DFT results

wurtzite cadmium selenide by hybrid DFT (HSE06) => modulus of rigidity (Hill average) 16.11 GPa, E_Hill 43.70 GPa, C11 73.52 GPa, C12 42.57 GPa, C13 35.65 GPa, C33 82.19 GPa [observed: shear modulus = 15.3 GPa, Young's modulus = 42.17 GPa (polycrystal, 295 K, from pulse-echo speeds of sound), C11 = 74.1 GPa (hexagonal, single crystal, 298 K), C12 = 45.2 GPa (hexagonal, single crystal, constant electric field), C13 = 38.9 GPa (hexagonal, single crystal, 298 K), C33 = 84.51 GPa (single crystal, 298 K)]